Calculated properties

compound  symmetry  theory  remark  result  experimental value
CaYV2O6  Pc  HSE06 hybrid DFT  -  maximum absolute local magnetic moment on V (atomic-sphere integration) 1.46 μ_B  -
CrBr3  R-3  HSE06 hybrid DFT  -  maximum absolute local magnetic moment on Cr (atomic-sphere integration) 2.93 μ_B  ordered moment 2.74 μB (rhombohedral layered, for Cr, 6 K, neutron powder diffraction)
NiNb2O6 (nickel niobate)  P-1  HSE06 hybrid DFT  -  maximum absolute local magnetic moment on Ni (atomic-sphere integration) 1.71 μ_B  -
Pr6RuBr10  P-1  HSE06 hybrid DFT  4f moments left out  maximum absolute local magnetic moment on Ru (atomic-sphere integration) 0.23 μ_B; maximum absolute local magnetic moment on Pr (atomic-sphere integration) 0.10 μ_B  -
CaMnF4  C2/c  HSE06 hybrid DFT  -  maximum absolute local magnetic moment on Mn (atomic-sphere integration) 4.21 μ_B  -
calcite-type manganese carbonate  -  HSE06 hybrid DFT  -  maximum absolute local magnetic moment on Mn (atomic-sphere integration) 4.32 μ_B  ordered moment 5 μB (calcite, for Mn)
K3Cu2InF9  C2/m  HSE06 hybrid DFT  -  maximum absolute local magnetic moment on Cu (atomic-sphere integration) 0.44 μ_B  -
AgZr2TeO8  C2/m  HSE06 hybrid DFT  -  maximum absolute local magnetic moment on Ag (atomic-sphere integration) 0.53 μ_B  -